{"compound": "rhombohedral NbSeI", "space_group": "R3m, no. 160", "method": "r2SCAN+rVV10", "energy above hull (E_hull) [meV atom⁻¹]": 0.0, "energy of cohesion [eV/atom]": 4.56, "theoretical density [g/cm3]": 6.24, "formation energy E_f calculated with spin–orbit coupling (SOC) [eV/atom]": -0.904}
{"compound": "TiRh5As", "space_group": "P4/mmm", "method": "DFT-r2SCAN", "resistivity × MFP, worst axis [×10⁻¹⁶ Ω m²]": 13.0}
{"compound": "monoclinic Sn2Se3 (tin sesquiselenide)", "space_group": "Cc, no. 9", "system": "T/K = 300", "method": "r2SCAN+rVV10", "κ_L ∥ a (within one 100 nm grain) [W m⁻¹ K⁻¹]": 0.55, "single-grain lattice thermal conductivity κ_l (b axis, 100 nm grain) [W m⁻¹ K⁻¹]": 0.33, "grain-interior phonon thermal conductivity parallel to c at 100 nm grain size [W m⁻¹ K⁻¹]": 0.75}
{"compound": "spinel cadmium aluminate", "space_group": "Fd-3m, no. 227", "method": "a hybrid's calculation of manganese's light (HSE06 ΔSCF on r2SCAN+U's structure, scaled to measurement)", "Mn²⁺ emission energy [eV]": 2.4}